Laboratory data

Researchers measured MnTe6O13 (R-3, hexagonal axes, Z = 6, 298 K, diffraction) and found that its conventional cell volume is 1749 Å³, or 14.57 Å³ per atom.
When CeIr2B2 (Fddd, Z = 8, diffraction) is measured, the conventional cell volume is 600.9 Å³, or 15.02 Å³ per atom.
Researchers measured C10H4NS2 (P21, 68 atoms per cell, 298 K, diffraction) and found that its conventional cell volume is 827.2 Å³, or 12.16 Å³ per atom.
Researchers measured Ca5P3O12F (P63/m, Z = 2, diffraction) and found that its conventional cell volume is 526 Å³, or 12.52 Å³ per atom.
Researchers measured Sn(Mo3S4)2 (R-3, hexagonal axes, 45 atoms per cell, powder, diffraction) and found that its conventional cell volume is 828.5 Å³, or 18.41 Å³ per atom.
Researchers measured DyGePt (Pnma, Z = 4, diffraction) and found that its conventional cell volume is 230.5 Å³, or 19.21 Å³ per atom.
When BaZrO3 (Pm-3m, Z = 1, polycrystal, X-ray diffraction) is measured, the conventional cell volume is 73.72 Å³, or 14.74 Å³ per atom.
Researchers measured In2Ni3Se2 (R-3m, hexagonal axes, 21 atoms per cell, 295 K, powder XRD) and found that its conventional cell volume is 363.6 Å³, or 17.31 Å³ per atom.